## Na6Be8O11 (P-1, Z = 1, diffraction)
Lab-measured results
unit cell volume: 266 Å³

## Hf(WO4)2 (P213, Z = 4, 299 K, X-ray diffraction)
Lab-measured results
unit cell volume: 761 Å³

## Cs3CdH5 (I4/mcm, Z = 4)
Lab-measured results
unit cell volume: 893.5 Å³

## K2MnF6 (P63mc, Z = 2, powder, Debye-Scherrer X-ray diffraction)
Lab-measured results
unit cell volume: 260 Å³